Q: What does r²SCAN+U give for Mn3NbO8 (Cc)?
A: The shear modulus of elasticity is 63.0 GPa, the Young modulus is 162 GPa, the Poisson coefficient is 0.29, the theoretical density is 4.77 g/cm^3, the bulk modulus B is 127 GPa and the universal anisotropy index (5G_V/G<sub>R</sub> + K<sub>V</sub>/K<sub>R</sub> − 6) is 0.32.

Q: What does r²SCAN give for Ag<sub>5</sub>Au<sub>4</sub>Sn (P-1)?
A: The shear modulus of elasticity is 23 GPa and the Young modulus is 64 GPa.

Task: estimate the r²SCAN result for VRh<sub>2</sub> (Immm).
Answer: shear modulus of elasticity 86 GPa and Young modulus 232 GPa

Q: What does r²SCAN+U+rVV10 give for FrTiCl3 (C2/m)?
A: The shear modulus of elasticity is 9.7 GPa, the Young modulus is 25.0 GPa, the Poisson coefficient is 0.29, the theoretical density is 4.34 g/cm^3, the bulk modulus B is 19.7 GPa and the universal anisotropy index (5G_V/G<sub>R</sub> + K<sub>V</sub>/K<sub>R</sub> − 6) is 1.2.

Task: estimate the r²SCAN result for Zr3Co2AuAl3 (P-62m).
Answer: shear modulus of elasticity 83.2 GPa, Young modulus 208 GPa, Poisson coefficient 0.25, theoretical density 7.33 g/cm^3, bulk modulus B 139 GPa and universal anisotropy index (5G_V/G<sub>R</sub> + K<sub>V</sub>/K<sub>R</sub> − 6) 0.41

Task: estimate the r²SCAN result for BaGdO2 (R-3m).
Answer: shear modulus of elasticity 63.6 GPa, Young modulus 159 GPa, Poisson coefficient 0.25, theoretical density 7.81 g/cm^3, bulk modulus B 104 GPa and universal anisotropy index (5G_V/G<sub>R</sub> + K<sub>V</sub>/K<sub>R</sub> − 6) 0.09

Q: What does r²SCAN+rVV10 give for GeSb<sub>2</sub>Te<sub>4</sub> (R3m)?
A: The shear modulus of elasticity is 22 GPa and the Young modulus is 53 GPa.

Task: estimate the r²SCAN result for CaAl<sub>5</sub> (P6/mmm).
Answer: shear modulus of elasticity 32.3 GPa, Young modulus 83.3 GPa, Poisson coefficient 0.29, theoretical density 2.46 g/cm^3, bulk modulus B 65.8 GPa and universal anisotropy index (5G_V/G<sub>R</sub> + K<sub>V</sub>/K<sub>R</sub> − 6) 0.18

Q: What does r²SCAN+rVV10 give for CsYbI3 (Pnma)?
A: The shear modulus of elasticity is 8.5 GPa, the Young modulus is 22.1 GPa, the Poisson coefficient is 0.30, the theoretical density is 5.17 g/cm^3, the bulk modulus B is 18.4 GPa and the universal anisotropy index (5G_V/G<sub>R</sub> + K<sub>V</sub>/K<sub>R</sub> − 6) is 0.76.

Q: What does r²SCAN+rVV10 give for SrLa4Se5 (C2/m)?
A: The shear modulus of elasticity is 35.9 GPa, the Young modulus is 91.7 GPa, the Poisson coefficient is 0.28, the theoretical density is 6.06 g/cm^3, the bulk modulus B is 68.6 GPa and the universal anisotropy index (5G_V/G<sub>R</sub> + K<sub>V</sub>/K<sub>R</sub> − 6) is 2.4.

Q: What does GGA-PBEsol give for YSc<sub>3</sub>O<sub>6</sub> (R3)?
A: The shear modulus of elasticity is 77 GPa and the Young modulus is 202 GPa.

Task: estimate the r²SCAN result for NbCoB<sub>2</sub> (Pnma).
Answer: shear modulus of elasticity 184 GPa and Young modulus 452 GPa

Q: What does r²SCAN give for β-WB (Cmcm)?
A: The shear modulus of elasticity is 209 GPa and the Young modulus is 525 GPa.
As measured, it has a Young's modulus of 608 GPa (β, orthorhombic Bf CrB-type).

Task: estimate the r²SCAN result for SrYAu<sub>2</sub>Zn<sub>2</sub> (P-3m1).
Answer: shear modulus of elasticity 19.4 GPa, Young modulus 53.0 GPa, Poisson coefficient 0.37, theoretical density 8.48 g/cm^3, bulk modulus B 62.0 GPa and universal anisotropy index (5G_V/G<sub>R</sub> + K<sub>V</sub>/K<sub>R</sub> − 6) 0.61

Q: What does r²SCAN give for MoRu<sub>3</sub> (P6<sub>3</sub>/mmc)?
A: The shear modulus of elasticity is 172 GPa and the Young modulus is 439 GPa.

Q: What does r²SCAN give for ScZr<sub>2</sub>Ni (Cmcm)?
A: The shear modulus of elasticity is 37.1 GPa, the Young modulus is 97.8 GPa, the Poisson coefficient is 0.32, the theoretical density is 5.97 g/cm^3, the bulk modulus B is 88.4 GPa and the universal anisotropy index (5G_V/G<sub>R</sub> + K<sub>V</sub>/K<sub>R</sub> − 6) is 0.19.

Task: estimate the r²SCAN result for Sc<sub>3</sub>Ni<sub>6</sub>Ge<sub>2</sub> (Im-3m).
Answer: shear modulus of elasticity 75.1 GPa, Young modulus 191 GPa, Poisson coefficient 0.27, theoretical density 6.82 g/cm^3, bulk modulus B 138 GPa and universal anisotropy index (5G_V/G<sub>R</sub> + K<sub>V</sub>/K<sub>R</sub> − 6) 0.49

Q: What does r²SCAN+rVV10 give for P<sub>2</sub>TeO<sub>6</sub>F<sub>2</sub> (P-3)?
A: The shear modulus of elasticity is 17.1 GPa, the Young modulus is 41.8 GPa, the Poisson coefficient is 0.22, the theoretical density is 3.48 g/cm^3, the bulk modulus B is 24.3 GPa and the universal anisotropy index (5G_V/G<sub>R</sub> + K<sub>V</sub>/K<sub>R</sub> − 6) is 1.4.

Q: What does r²SCAN give for BaCuO<sub>2</sub> (P3<sub>1</sub>21)?
A: The shear modulus of elasticity is 26.7 GPa, the Young modulus is 72.8 GPa, the Poisson coefficient is 0.36, the theoretical density is 5.90 g/cm^3, the bulk modulus B is 88.0 GPa and the universal anisotropy index (5G_V/G<sub>R</sub> + K<sub>V</sub>/K<sub>R</sub> − 6) is 0.27.
Experiment gives BaCuO2 (Im-3m) a bulk modulus of 114 GPa.

Task: estimate the r²SCAN result for Ti<sub>6</sub>RhCu (I4/mmm).
Answer: shear modulus of elasticity 59.3 GPa, Young modulus 156 GPa, Poisson coefficient 0.31, theoretical density 6.00 g/cm^3, bulk modulus B 138 GPa and universal anisotropy index (5G_V/G<sub>R</sub> + K<sub>V</sub>/K<sub>R</sub> − 6) 1.1

Q: What does r²SCAN give for CuO (P4<sub>2</sub>/mmc)?
A: The shear modulus of elasticity is 29.5 GPa, the Young modulus is 83.5 GPa, the Poisson coefficient is 0.42, the theoretical density is 6.14 g/cm^3, the bulk modulus B is 159 GPa and the universal anisotropy index (5G_V/G<sub>R</sub> + K<sub>V</sub>/K<sub>R</sub> − 6) is 15.
Experimentally, CuO (C2/c) has a shear modulus of 47 GPa (polycrystal, measured elastic data extrapolated to full density), a Young's modulus of 125 GPa (polycrystal, measured elastic data extrapolated to full density) and a Poisson's ratio of 0.31 (polycrystal, measured elastic data extrapolated to full density). Experimentally, CuO (tenorite, C2/c) has a density of 6.5 g/cm³ (mineral specific gravity).

Task: estimate the r²SCAN result for Ta<sub>2</sub>NbMo (P4/mmm).
Answer: shear modulus of elasticity 46.2 GPa, Young modulus 129 GPa, Poisson coefficient 0.40, theoretical density 13.2 g/cm^3, bulk modulus B 208 GPa and universal anisotropy index (5G_V/G<sub>R</sub> + K<sub>V</sub>/K<sub>R</sub> − 6) 0.64

Q: What does r²SCAN+rVV10 give for ZrHfBe2Te2 (P21/m)?
A: The shear modulus of elasticity is 40 GPa and the Young modulus is 95 GPa.

Task: estimate the r²SCAN result for CaMgIrSn (Cmc2<sub>1</sub>).
Answer: shear modulus of elasticity 35.4 GPa, Young modulus 90.6 GPa, Poisson coefficient 0.28, theoretical density 7.13 g/cm^3, bulk modulus B 67.8 GPa and universal anisotropy index (5G_V/G<sub>R</sub> + K<sub>V</sub>/K<sub>R</sub> − 6) 0.59